Simulation summary

Calculations on La2Ge2S3OCl2 [Pm] with MACE-MPA-0 (machine-learned potential) (remark: without LO-TO splitting) yield a highest Γ-point phonon frequency of 392 cm-1.

With DFT (r2SCAN), we obtain for wurtzite ZnSe [P63mc] (remark: without LO-TO splitting) a highest Γ-point phonon frequency of 214 cm-1. Measurements on ZnSe (zinc blende, F-43m) find a highest zone-centre phonon of 205 cm⁻¹ (powder, 300 K, Raman scattering).

With DFT (r2SCAN), we obtain for LaSeO3Cl [No. 11] (remark: without LO-TO splitting) a highest Γ-point phonon frequency of 856 cm-1.

Calculations on Ni2STe [P-4m2] with PET-OMat-S (machine-learned potential) (remark: without LO-TO splitting) yield a highest Γ-point phonon frequency of 406 cm-1.

With DFT-PBEsol, we obtain for K2MgH3F [No. 71] (+2% biaxial strain in the (001) plane) (remark: without LO-TO splitting) a highest Γ-point phonon frequency of 1127 cm-1.

With DFT (r2SCAN), we obtain for CaScAu2Ga2 [P-3m1] (remark: without LO-TO splitting) a highest Γ-point phonon frequency of 222 cm-1.

Calculations on VWSi2C4 [No. 156] with MACE-MPA-0 (machine-learned potential) (remark: without LO-TO splitting) yield a highest Γ-point phonon frequency of 720 cm-1.

Calculations on LaGa2 [No. 191] (-1% uniaxial strain along [1-100]) with SG4 (remark: without LO-TO splitting) yield a highest Γ-point phonon frequency of 254 cm-1.

Calculations on Hf2RuPd [No. 123] with PET-OMat-S (machine-learned potential) (remark: without LO-TO splitting) yield a highest Γ-point phonon frequency of 166 cm-1.

Calculations on LuCuSi [P63mc] with PET-OMat-S (machine-learned potential) (remark: without LO-TO splitting) yield a highest Γ-point phonon frequency of 325 cm-1.

Calculations on Hf3NbC4 [No. 123] with PET-MAD-S 1.6 (machine-learned potential) (remark: without LO-TO splitting) yield a highest Γ-point phonon frequency of 636 cm-1.

With DFT (r2SCAN), we obtain for HgMgSe2 [No. 26] (+3.6% biaxial strain in the (001) plane) (remark: without LO-TO splitting) a highest Γ-point phonon frequency of 262 cm-1.

With rVV10, we obtain for Zr3S5Te [No. 156] (+3% uniaxial strain along [11-20]) (remark: without LO-TO splitting) a highest Γ-point phonon frequency of 314 cm-1.

With MACE-MPA-0 (machine-learned potential), we obtain for YMnTiSn2 [No. 119] (remark: without LO-TO splitting) a highest Γ-point phonon frequency of 233 cm-1.

Calculations on MgScPt [No. 63] (-4.5% biaxial strain in the (001) plane, other dimensions held) with DFT-PBEsol (remark: without LO-TO splitting) yield a highest Γ-point phonon frequency of 406 cm-1.

Calculations on HgZnCdSe3 [No. 9] (+2% uniaxial strain along [010]) with hybrid DFT (HSE06) (remark: without LO-TO splitting) yield a highest Γ-point phonon frequency of 200 cm-1.

Calculations on VPd5 [No. 65] with hybrid DFT (HSE06) (remark: without LO-TO splitting) yield a highest Γ-point phonon frequency of 218 cm-1.

With hybrid DFT (HSE06), we obtain for kesterite Ag2ZnGeS4 [I-4] (remark: without LO-TO splitting) a highest Γ-point phonon frequency of 381 cm-1.

Calculations on SrBe2As2 [No. 139] with PET-MAD-S 1.6 (machine-learned potential) (remark: without LO-TO splitting) yield a highest Γ-point phonon frequency of 529 cm-1.

With DFT (r2SCAN), we obtain for LaCsSe2 [No. 166] (remark: without LO-TO splitting) a highest Γ-point phonon frequency of 162 cm-1.

With PET-MAD-S 1.6 (machine-learned potential), we obtain for Hf2TaC2N [Imm2] (remark: without LO-TO splitting) a highest Γ-point phonon frequency of 616 cm-1.

With DFT-PBEsol, we obtain for CaOsRuO6 [P312] (on the lattice of SrOsRuO6) (remark: doubtful: the cells may be in different spin or electronic states, so their differences needn't come from the stated change; without LO-TO splitting) a highest Γ-point phonon frequency of 609 cm-1.

Calculations on Co5Al4Ge [No. 123] (+0.5% uniaxial strain along [001]) with DFT (r2SCAN) (remark: doubtful: the run may have ended in a false, metastable or unconverged electronic or spin state; without LO-TO splitting) yield a highest Γ-point phonon frequency of 368 cm-1.

Calculations on HfMoB2 [No. 38] with PET-OMAD-S (machine-learned potential) (remark: without LO-TO splitting) yield a highest Γ-point phonon frequency of 622 cm-1.

With DFT (r2SCAN), we obtain for eta-TiNi3 [P63/mmc] (remark: without LO-TO splitting) a highest Γ-point phonon frequency of 299 cm-1.

With r2SCAN+U, we obtain for Li2BaMnV2O8 [P-3] (remark: without LO-TO splitting) a highest Γ-point phonon frequency of 881 cm-1.

With DFT (r2SCAN), we obtain for CaMg5As4 [No. 164] (remark: without LO-TO splitting) a highest Γ-point phonon frequency of 289 cm-1.

With DFT-PBEsol, we obtain for BaCaAg2As2 [No. 164] (+2% biaxial strain in the (11-20) plane) (remark: doubtful: differences from other cells or methods may come from unequal k-meshes, smearings or other settings; without LO-TO splitting) a highest Γ-point phonon frequency of 191 cm-1.

With DFT-PBEsol, we obtain for Ti3PtZn2 [No. 99] (remark: without LO-TO splitting) a highest Γ-point phonon frequency of 291 cm-1.

With PET-OMAD-S (machine-learned potential), we obtain for SrAu5 [F-43m] (remark: without LO-TO splitting) a highest Γ-point phonon frequency of 208 cm-1.

With PET-OMAD-S (machine-learned potential), we obtain for SrCaAg2 [No. 123] (remark: without LO-TO splitting) a highest Γ-point phonon frequency of 174 cm-1.

Calculations on TiPTe [Immm] (on the lattice of TiPSe) with hybrid DFT (HSE06) (remark: without LO-TO splitting) yield a highest Γ-point phonon frequency of 463 cm-1.